DFT results

CsLaZnTe3 (Cmcm) by PBE → density 4.91 g/cm³, energy above competing phases -10 meV/atom, cohesive energy 3.38 eV/atom [expt.: density 5.248 g/cm³ (orthorhombic, 153 K, calculated from X-ray cell)]
La2PtI2 (R-3m) by r2SCAN+rVV10 → net magnetic moment 0.00 μB per atom
BeSiCS, atomically thin sheet, bilayer, 180° twist, S on top of S by PBE+D3(BJ) → density of states within about 0.2 eV of the Fermi level 0.084 states/eV per atom, binding energy of the two layers 0.384 J/m²
Mg3As2 (trimagnesium diarsenide) (C2/m) by PBEsol → volume 21.0 Å³ per atom [expt.: Mg3As2 (Pn-3m): volume 22.70 Å³/atom (diffraction)]